DFT results

CdC₆O₄Cl₂·3H₂O (space group C2/c, #15), free carriers (electrons) by HSE06+SOC -> thermoelectric power (TEP) at 900 K with doping of 1e+18 per cubic centimetre -744 μV K⁻¹, thermoelectric power (TEP) at 900 K with doping of 1e+19 per cubic centimetre -546 μV K⁻¹, thermoelectric power (TEP) at 900 K with doping of 1e+20 per cubic centimetre -347 μV K⁻¹, thermoelectric power (TEP) at 900 K with doping of 1e+21 per cubic centimetre -142 μV K⁻¹
Ca2ZnRhO5 (space group Cmc21) by r2SCAN meta-GGA -> Ca 3d partial density of states at the Fermi level per eV per Ca atom 0.010, Zn 3d partial density of states at the Fermi level per eV per Zn atom 0.039, Rh 4d partial density of states at the Fermi level per eV per Rh atom 0.69, O 2p partial density of states at the Fermi level per eV per O atom 0.13
Cu₃(TeO₃)Cl₃ (space group P1̄, #2) by r2SCAN meta-GGA -> hole effective mass along a direction 5° from [110] 11 m_0, hole eff. mass (4° from ab-plane normal) 34 m_0
MnZr₂S₄ (space group Cm, #8) by r2SCAN meta-GGA -> saturation magnetisation μ_0M_s 0.24 T, spin polarization of the density of states at the Fermi level -56 %
B-doped CoSi₂/Si(001) interface, 7-fold model (B on Si site), 1.69·10¹⁴ at./cm² by HSE06 hybrid DFT (remark: another sort of site lies lower; an idealized interface; the same calculation in r2SCAN failed its lab check) -> electron Schottky barrier height 0.97 eV, Schottky barrier height for holes 0.18 eV
Pt₈Ni (space group I4/mmm, #139) by DFT-LDA (remark: doubtful: it includes the strain energy of another functional's geometry) -> ΔH_f -0.02 eV per atom
Cs₄Rb₂BiAs (space group P6̄m2, #187) by r²SCAN+rVV10 -> valence-band separation E_v1 − E_v2 0.08 eV
IrCu2Al7 (space group P4/mnc), (111) surface by r2SCAN meta-GGA -> vacuum work function 4.22 eV
TaSi2 (space group I4/mmm) by r2SCAN meta-GGA -> plasma frequency 5.88 eV, root-mean-square Fermi velocity 8.70 ×10⁵ m/s, product of electrical resistivity ρ and carrier mean free path λ 12.8 ×10⁻¹⁶ Ω m², min. plasma freq. 5.10 eV, largest principal plasma frequency 6.24 eV, figure of merit ρλ along the optimal transport axis 11.7 ×10⁻¹⁶ Ω m² [observed: TaSi2 (P6222): plasma energy = 2.7 eV (optical)]
AgAu (space group I4₁/amd, #141) by r2SCAN meta-GGA -> Re(ε) at 633 nm -16, dielectric loss factor ε″ at 633 nm wavelength 2.7
Tl2HfBr2Cl4 (space group C2/m) by r²SCAN+rVV10 -> nearest-neighbour Hf–Cl distance 2.44 Å, nearest-neighbour Hf–Br distance 2.62 Å, nearest-neighbour Tl–Br distance 3.37 Å
In₃BAs₂Sb₂ (space group P1, #1), In-site Ge (GeIn) (site 1 of 3), 1 in every 12 substituted by r²SCAN+rVV10 (remark: doubtful: it includes the strain energy of another functional's geometry) -> ΔE_sub 1.29 eV
Mn₄Ti₃Ge₂O₁₈ (space group C2/m, #12) by PBEsol+U, on the structure from r²SCAN+U -> ε_∞ 7.22
Ag₂PtF₆ (space group R3̄, #148) by r²SCAN and r²SCAN+rVV10 -> wavenumber of the highest-lying longitudinal polar phonon 604 cm-1
a-GeSbSeS (atomic ratio Ge:Sb:Se:S = 10:25:51.4:13.7) by a learned potential -> ρ_mass 4.565 g/cm^3, atomic density 33.273 atoms/nm³
ScZr₄ (space group Imma, #74) by r2SCAN meta-GGA -> zz component of the Sc electric-field-gradient tensor in its principal axis system 1.44 ×10²¹ V/m², EFG asymmetry parameter η at the Sc site 0.69, modulus of the scandium nuclear quadrupole coupling e²Qq/h 7.67 MHz, highest zero-field quadrupole resonance frequency of the Sc nuclei 1.56 MHz
NiPd₂Se₆ (space group C2/m, #12) by r²SCAN+rVV10 -> Re(ε) at 633 nm 3.6, dielectric loss factor ε″ at 633 nm wavelength 24
ZrAgSn (space group P63mc) by r2SCAN meta-GGA -> ε″ (interband, 0.5 eV) 29, ε″ (interband, 0.75 eV) 28, ε″ (interband, 1 eV) 33, ε″ (interband, 1.25 eV) 28, ε″ (interband, 1.5 eV) 23, ε″ (interband, 2 eV) 17
ZrCd₂ (space group I4₁/amd, #141) by PET-OMat-S (machine-learned potential) -> ΔH_f -0.10 eV per atom
C₃₀H₂₈Co₂N₆O₁₀ (space group P1̄, #2), (100) facet, terminated by H (out of CH₂), with HO (out of C₂H₃O), O, H (out of CoHO), CoO (out of CoHO), CH, H, CHNO, CN, CH, C₂H₂ (out of C₂H₃O), C, C, CHNO, CH₂, CH (out of CH₂) and 2 C beneath by r²SCAN+rVV10 -> site-projected magnetic moment of the outermost Co atoms 2.44 μB
sinoite (Si₂N₂O), vacancy-B pair (VN–BSi) by r2SCAN meta-GGA (remark: B_Si–v_N can rearrange into a lower defect) -> (0/-2) level relative to the valence band maximum 4.63 eV
Sc₆GeTe₃Se₂ (space group C2/m, #12) by r2SCAN meta-GGA -> mean Bader atomic volume of scandium 12.1 Å³, mean Bader atomic volume of germanium 31.8 Å³, mean Bader atomic volume of tellurium 37.2 Å³, mean Bader atomic volume of selenium 30.3 Å³
RbZnP (space group P6̄m2, #187), at the lattice parameters of KZnP by DSH -> calculated band gap 1.92 eV
beta-Ga2O3 (space group C2/m), Ca on Ga's site next to Li on Ga's site by HSE06 hybrid DFT (remark: the host may rearrange around Ca_Ga–Li_Ga(+1)) -> binding energy of the complex for Ca_Ga[0] + Li_Ga[+1] → (Ca_Ga–Li_Ga)[+1] (energy released on pairing) 1.59 eV
ZnNiF₅ (space group C2/c, #15) by r²SCAN+U -> phonon free energy at 50 K 53 meV/atom, phonon free energy at 100 K 51 meV/atom, phonon free energy at 200 K 38 meV/atom, phonon free energy at 298 K 17 meV/atom, phonon free energy at 600 K -86 meV/atom, phonon free energy at 1000 K -279 meV/atom
BaTiF₆ (space group Fm3̄m, #225) by r2SCAN meta-GGA -> distance to the convex hull 71 meV/atom, E_coh 5.40 eV per atom, mass per unit volume 2.78 g/cm^3
PdIn8 (space group I4/mmm) by DFT (PBEsol) -> ΔH_f -0.04 eV per atom
Ba₂InAl₇ (space group P4̄m2, #115) by r2SCAN meta-GGA -> plasma frequency 3.71 eV, root-mean-square Fermi velocity 7.68 ×10⁵ m/s, product of electrical resistivity ρ and carrier mean free path λ 29.4 ×10⁻¹⁶ Ω m², min. plasma freq. 1.86 eV, largest principal plasma frequency 4.35 eV, figure of merit ρλ along the optimal transport axis 22.0 ×10⁻¹⁶ Ω m²
InSe (space group Pnnm, #58), (010) facet, Se-terminated, with In beneath, from the bulk band edges by HSE06 hybrid DFT -> E_vac − E_CBM 5.15 eV [observed: InSe (layered, R3m): surface electron affinity = 4.45 eV (few layers)]
Ag14GaSn (space group Amm2) by r2SCAN meta-GGA -> shortest Ag–Ag bond length 2.88 Å, nearest-neighbour Ag–Ga distance 2.88 Å, nearest-neighbour Ag–Sn distance 2.92 Å
Sc₂AsS (space group R3̄m, #166) by r2SCAN meta-GGA -> calculated band gap 0.00 eV
LiMnO2 (space group Fddd), Zn substituting for Li, 1 in 8 by PBEsol+DMFT -> maximum long-time d-shell magnetic moment in the paramagnetic phase 4.789 μB, largest equal-time local magnetic moment of any d shell 4.809 μB